DFT results

formula; space group; case; functional; result; experiment
Li₂AuIn; #216; -; PET-OMAD-S (machine-learned potential); "lowest zone-centre optic mode frequency (negative when imaginary) 118.3 cm-1; mean coefficient of linear thermal expansion at T = 300 K 20.75 10⁻⁶/K; Grüneisen parameter at 300 K 1.669; isobaric heat capacity at 300 K 93.76 J/(mol K); entropy S at T = 298.15 K 136.96 J/(mol K)"; -
BaSn; #63; -; PET-OMAD-S (machine-learned potential); "lowest zone-centre optic mode frequency (negative when imaginary) 50.33 cm-1; mean coefficient of linear thermal expansion at T = 300 K 16.19 10⁻⁶/K; Grüneisen parameter at 300 K 1.198; isobaric heat capacity at 300 K 50.10 J/(mol K); entropy S at T = 298.15 K 103.48 J/(mol K)"; -
D022 NbPd₃; -; -; PET-OMAD-S (machine-learned potential); "lowest zone-centre optic mode frequency (negative when imaginary) 146.2 cm-1; mean coefficient of linear thermal expansion at T = 300 K 10.71 10⁻⁶/K; CTE perpendicular to c at 300 K 9.801 10⁻⁶/K; linear thermal expansivity along c at 300 K 12.52 10⁻⁶/K; Grüneisen parameter at 300 K 2.538; isobaric heat capacity at 300 K 97.56 J/(mol K)"; -
NiBiSe; #198; -; PET-OMAD-S (machine-learned potential); "lowest zone-centre optic mode frequency (negative when imaginary) 62.15 cm-1; mean coefficient of linear thermal expansion at T = 300 K 12.10 10⁻⁶/K; Grüneisen parameter at 300 K 1.671; isobaric heat capacity at 300 K 73.23 J/(mol K); entropy S at T = 298.15 K 114.87 J/(mol K)"; -
RbO3I; R3m; -; GGA-PBEsol; "lowest zone-centre optic mode frequency (negative when imaginary) 81.18 cm-1; mean coefficient of linear thermal expansion at T = 300 K 38.90 10⁻⁶/K; CTE perpendicular to c at 300 K 43.01 10⁻⁶/K; linear thermal expansivity along c at 300 K 30.66 10⁻⁶/K; Grüneisen parameter at 300 K 1.626; isobaric heat capacity at 300 K 110.05 J/(mol K)"; -
CaCl₂; #225; -; PET-OMAD-S (machine-learned potential); "lowest zone-centre optic mode frequency (negative when imaginary) 158.1 cm-1; mean coefficient of linear thermal expansion at T = 300 K 27.26 10⁻⁶/K; Grüneisen parameter at 300 K 2.123; isobaric heat capacity at 300 K 75.15 J/(mol K); entropy S at T = 298.15 K 107.46 J/(mol K)"; "CaCl2 (Pnnm): linear thermal expansion coefficient = 22.3 10⁻⁶/K (300 to 463 K), heat capacity = 72.59 J/(mol K); CaCl2 (hydrophilite, Pnnm): standard entropy = 104.6 J/(mol K) (298.15 K)"
perovskite KZnF₃; #221; -; PET-OMAD-S (machine-learned potential); "lowest zone-centre optic mode frequency (negative when imaginary) 115.4 cm-1; mean coefficient of linear thermal expansion at T = 300 K 14.31 10⁻⁶/K; Grüneisen parameter at 300 K 1.175; isobaric heat capacity at 300 K 115.00 J/(mol K); entropy S at T = 298.15 K 153.15 J/(mol K)"; linear thermal expansion coefficient = 15 10⁻⁶/K (295 K, X-ray diffraction)
WC-type TaN; -; -; GGA-PBEsol; "lowest zone-centre optic mode frequency (negative when imaginary) 532.0 cm-1; mean coefficient of linear thermal expansion at T = 300 K 4.104 10⁻⁶/K; CTE perpendicular to c at 300 K 4.215 10⁻⁶/K; linear thermal expansivity along c at 300 K 3.880 10⁻⁶/K; Grüneisen parameter at 300 K 1.546; isobaric heat capacity at 300 K 37.38 J/(mol K)"; TaN (phase not stated): linear thermal expansion coefficient = 3.6 10⁻⁶/K (300 to 973 K), linear thermal expansion coefficient = 3.6 10⁻⁶/K (294 to 977 K, approximate), heat capacity = 41 J/(mol K)
InAlSb₂; #160; -; GGA-PBEsol; "lowest zone-centre optic mode frequency (negative when imaginary) 37.46 cm-1; mean coefficient of linear thermal expansion at T = 300 K 4.960 10⁻⁶/K; Grüneisen parameter at 300 K 0.580; isobaric heat capacity at 300 K 94.44 J/(mol K); entropy S at T = 298.15 K 154.24 J/(mol K)"; -
Si₂N₂O; #36; at 12 GPa; GGA-PBEsol; "lowest zone-centre optic mode frequency (negative when imaginary) 209.6 cm-1; mean coefficient of linear thermal expansion at T = 300 K 2.662 10⁻⁶/K; Grüneisen parameter at 300 K 0.382; isobaric heat capacity at 300 K 66.85 J/(mol K); entropy S at T = 298.15 K 51.05 J/(mol K)"; "Si2N2O (Cmc21) at ambient pressure: linear thermal expansion coefficient = 4.3 10⁻⁶/K (ceramic, 298 to 1273 K); Si2N2O (sinoite, Cmc21) at ambient pressure: standard entropy = 44.26 J/(mol K) (298.15 K)"
InBP₂; #156; -; PET-OMAD-S (machine-learned potential); "lowest zone-centre optic mode frequency (negative when imaginary) 94.91 cm-1; mean coefficient of linear thermal expansion at T = 300 K 4.677 10⁻⁶/K; CTE perpendicular to c at 300 K 4.725 10⁻⁶/K; linear thermal expansivity along c at 300 K 4.583 10⁻⁶/K; Grüneisen parameter at 300 K 0.624; isobaric heat capacity at 300 K 81.04 J/(mol K)"; -
AuIn₂; #225; at 4 GPa; GGA-PBEsol; "lowest zone-centre optic mode frequency (negative when imaginary) 130.7 cm-1; mean coefficient of linear thermal expansion at T = 300 K 12.57 10⁻⁶/K; Grüneisen parameter at 300 K 1.924; isobaric heat capacity at 300 K 75.24 J/(mol K); entropy S at T = 298.15 K 132.96 J/(mol K)"; -
antifluorite Rb₂Se; -; -; GGA-PBEsol; "lowest zone-centre optic mode frequency (negative when imaginary) 77.76 cm-1; mean coefficient of linear thermal expansion at T = 300 K 28.37 10⁻⁶/K; Grüneisen parameter at 300 K 1.350; isobaric heat capacity at 300 K 76.47 J/(mol K); entropy S at T = 298.15 K 156.00 J/(mol K)"; heat capacity = 74.7 J/(mol K) (powder, 298.15 K, from fit to data at 310-800 K, differential scanning calorimetry)
BaGaSnH; P3m1; -; PET-OMAD-S (machine-learned potential); "lowest zone-centre optic mode frequency (negative when imaginary) 92.26 cm-1; mean coefficient of linear thermal expansion at T = 300 K 16.86 10⁻⁶/K; CTE perpendicular to c at 300 K 13.41 10⁻⁶/K; linear thermal expansivity along c at 300 K 23.76 10⁻⁶/K; Grüneisen parameter at 300 K 1.302; isobaric heat capacity at 300 K 81.96 J/(mol K)"; -
NbRh; P4/mmm; -; PET-OMAD-S (machine-learned potential); "lowest zone-centre optic mode frequency (negative when imaginary) 152.2 cm-1; mean coefficient of linear thermal expansion at T = 300 K 11.31 10⁻⁶/K; CTE perpendicular to c at 300 K 16.19 10⁻⁶/K; linear thermal expansivity along c at 300 K 1.557 10⁻⁶/K; Grüneisen parameter at 300 K 2.848; isobaric heat capacity at 300 K 48.96 J/(mol K)"; -
wurtzite ZnTe; #186; -; PET-OMAD-S (machine-learned potential); "lowest zone-centre optic mode frequency (negative when imaginary) 41.48 cm-1; mean coefficient of linear thermal expansion at T = 300 K 10.16 10⁻⁶/K; CTE perpendicular to c at 300 K 9.592 10⁻⁶/K; linear thermal expansivity along c at 300 K 11.29 10⁻⁶/K; Grüneisen parameter at 300 K 1.025; isobaric heat capacity at 300 K 48.52 J/(mol K)"; "ZnTe (F-43m): linear thermal expansion coefficient = 8.2 10⁻⁶/K (300 K); ZnTe (cubic, F-43m): linear thermal expansion coefficient = 8.19 10⁻⁶/K (283 K); ZnTe (sphalerite, F-43m): heat capacity = 51 J/(mol K) (298 K); ZnTe (zincblende, F-43m): Grüneisen parameter = 0.07 (low-temperature limit, from thermal expansion)"
L12 ScAl₃; #221; -; GGA-PBEsol; "lowest zone-centre optic mode frequency (negative when imaginary) 241.0 cm-1; mean coefficient of linear thermal expansion at T = 300 K 12.50 10⁻⁶/K; Grüneisen parameter at 300 K 1.564; isobaric heat capacity at 300 K 91.16 J/(mol K); entropy S at T = 298.15 K 93.56 J/(mol K)"; linear thermal expansion coefficient = 16 10⁻⁶/K (polycrystal, 298 to 1173 K, push-rod dilatometry)
LiBaBi; P63/mmc; -; GGA-PBEsol; "lowest zone-centre optic mode frequency (negative when imaginary) 51.92 cm-1; mean coefficient of linear thermal expansion at T = 300 K 14.19 10⁻⁶/K; CTE perpendicular to c at 300 K 24.48 10⁻⁶/K; linear thermal expansivity along c at 300 K -6.376 10⁻⁶/K; Grüneisen parameter at 300 K 1.022; isobaric heat capacity at 300 K 71.79 J/(mol K)"; -
SrGaGeH; P3m1; -; GGA-PBEsol; "lowest zone-centre optic mode frequency (negative when imaginary) 119.6 cm-1; mean coefficient of linear thermal expansion at T = 300 K 14.62 10⁻⁶/K; CTE perpendicular to c at 300 K 10.71 10⁻⁶/K; linear thermal expansivity along c at 300 K 22.44 10⁻⁶/K; Grüneisen parameter at 300 K 1.231; isobaric heat capacity at 300 K 78.64 J/(mol K)"; -
InAlP₂; #156; -; GGA-PBEsol; "lowest zone-centre optic mode frequency (negative when imaginary) 71.81 cm-1; mean coefficient of linear thermal expansion at T = 300 K 3.350 10⁻⁶/K; CTE perpendicular to c at 300 K 3.358 10⁻⁶/K; linear thermal expansivity along c at 300 K 3.335 10⁻⁶/K; Grüneisen parameter at 300 K 0.480; isobaric heat capacity at 300 K 87.04 J/(mol K)"; -
ullmannite NiSbS; -; -; GGA-PBEsol; "lowest zone-centre optic mode frequency (negative when imaginary) 90.96 cm-1; mean coefficient of linear thermal expansion at T = 300 K 10.20 10⁻⁶/K; Grüneisen parameter at 300 K 1.514; isobaric heat capacity at 300 K 71.13 J/(mol K); entropy S at T = 298.15 K 91.50 J/(mol K)"; linear thermal expansion coefficient = 11.12 10⁻⁶/K (ullmannite, 313 K)
fluorite-type ScH2; Fm-3m; -; GGA-PBEsol; "lowest zone-centre optic mode frequency (negative when imaginary) 1024 cm-1; mean coefficient of linear thermal expansion at T = 300 K 6.096 10⁻⁶/K; Grüneisen parameter at 300 K 0.991; isobaric heat capacity at 300 K 30.39 J/(mol K); entropy S at T = 298.15 K 28.089 J/(mol K)"; -
LuBi₂O₄Br; #123; -; PET-OMAD-S (machine-learned potential); "lowest zone-centre optic mode frequency (negative when imaginary) 68.78 cm-1; mean coefficient of linear thermal expansion at T = 300 K 17.73 10⁻⁶/K; Grüneisen parameter at 300 K 1.814; isobaric heat capacity at 300 K 178.32 J/(mol K); entropy S at T = 298.15 K 229.36 J/(mol K)"; -
CdZnO₂; #160; -; PET-OMAD-S (machine-learned potential); "lowest zone-centre optic mode frequency (negative when imaginary) 60.22 cm-1; mean coefficient of linear thermal expansion at T = 300 K 3.448 10⁻⁶/K; Grüneisen parameter at 300 K 0.470; isobaric heat capacity at 300 K 83.60 J/(mol K); entropy S at T = 298.15 K 105.20 J/(mol K)"; -
PbFCl-type BaFCl; -; at 3 GPa; PET-OMAD-S (machine-learned potential); "lowest zone-centre optic mode frequency (negative when imaginary) 80.79 cm-1; mean coefficient of linear thermal expansion at T = 300 K 16.93 10⁻⁶/K; CTE perpendicular to c at 300 K 18.42 10⁻⁶/K; linear thermal expansivity along c at 300 K 13.96 10⁻⁶/K; Grüneisen parameter at 300 K 1.683; isobaric heat capacity at 300 K 72.15 J/(mol K)"; -
Ga4As3Sb; P3m1; -; PET-OMAD-S (machine-learned potential); "lowest zone-centre optic mode frequency (negative when imaginary) 38.69 cm-1; mean coefficient of linear thermal expansion at T = 300 K 5.584 10⁻⁶/K; CTE perpendicular to c at 300 K 3.930 10⁻⁶/K; linear thermal expansivity along c at 300 K 8.893 10⁻⁶/K; Grüneisen parameter at 300 K 0.603; isobaric heat capacity at 300 K 188.64 J/(mol K)"; -
antifluorite Be₂B; #225; -; PET-OMAD-S (machine-learned potential); "lowest zone-centre optic mode frequency (negative when imaginary) 505.6 cm-1; mean coefficient of linear thermal expansion at T = 300 K 6.106 10⁻⁶/K; Grüneisen parameter at 300 K 0.788; isobaric heat capacity at 300 K 45.75 J/(mol K); entropy S at T = 298.15 K 25.734 J/(mol K)"; -
powellite (CaMoO₄); -; -; PET-OMAD-S (machine-learned potential); "lowest zone-centre optic mode frequency (negative when imaginary) 104.3 cm-1; mean coefficient of linear thermal expansion at T = 300 K 14.44 10⁻⁶/K; Grüneisen parameter at 300 K 1.413; isobaric heat capacity at 300 K 116.28 J/(mol K); entropy S at T = 298.15 K 124.92 J/(mol K)"; linear thermal expansion coefficient = 15.9 10⁻⁶/K (scheelite, polycrystal, 298 to 1123 K, dilatometry), Grüneisen parameter = 0.884 (293 K, Hill average from single-crystal elastic constants), heat capacity = 114.3 J/(mol K) (298.15 K, low-temperature calorimetry), standard entropy = 122.6 J/(mol K) (single crystal, 298 K)
TlSbTe₂; #166; -; GGA-PBEsol; "lowest zone-centre optic mode frequency (negative when imaginary) 51.62 cm-1; mean coefficient of linear thermal expansion at T = 300 K 19.87 10⁻⁶/K; Grüneisen parameter at 300 K 1.717; isobaric heat capacity at 300 K 101.52 J/(mol K); entropy S at T = 298.15 K 210.76 J/(mol K)"; -
ScTaO₄; #119; -; GGA-PBEsol; "lowest zone-centre optic mode frequency (negative when imaginary) 109.2 cm-1; mean coefficient of linear thermal expansion at T = 300 K 3.455 10⁻⁶/K; Grüneisen parameter at 300 K 0.727; isobaric heat capacity at 300 K 113.22 J/(mol K); entropy S at T = 298.15 K 114.18 J/(mol K)"; -
SrAg₂Ge₂; #139; -; PET-OMAD-S (machine-learned potential); "lowest zone-centre optic mode frequency (negative when imaginary) 50.57 cm-1; mean coefficient of linear thermal expansion at T = 300 K 21.50 10⁻⁶/K; Grüneisen parameter at 300 K 2.245; isobaric heat capacity at 300 K 126.15 J/(mol K); entropy S at T = 298.15 K 210.35 J/(mol K)"; -
hexagonal-diamond Ge; P63/mmc; at 1.5 GPa; GGA-PBEsol; "lowest zone-centre optic mode frequency (negative when imaginary) 43.23 cm-1; mean coefficient of linear thermal expansion at T = 300 K 4.865 10⁻⁶/K; CTE perpendicular to c at 300 K 4.670 10⁻⁶/K; linear thermal expansivity along c at 300 K 5.253 10⁻⁶/K; Grüneisen parameter at 300 K 0.641; isobaric heat capacity at 300 K 23.09 J/(mol K)"; "Ge (Fd-3m) at ambient pressure: linear thermal expansion coefficient = 5.7 10⁻⁶/K (300 K), Grüneisen parameter = 0.72 (at normal volume (V/V0 = 1)); Ge (diamond cubic, Fd-3m) at ambient pressure: linear thermal expansion coefficient = 5.75 10⁻⁶/K (298 K), heat capacity = 24 J/(mol K); Ge (diamond, Fd-3m) at ambient pressure: linear thermal expansion coefficient = 5.75 10⁻⁶/K"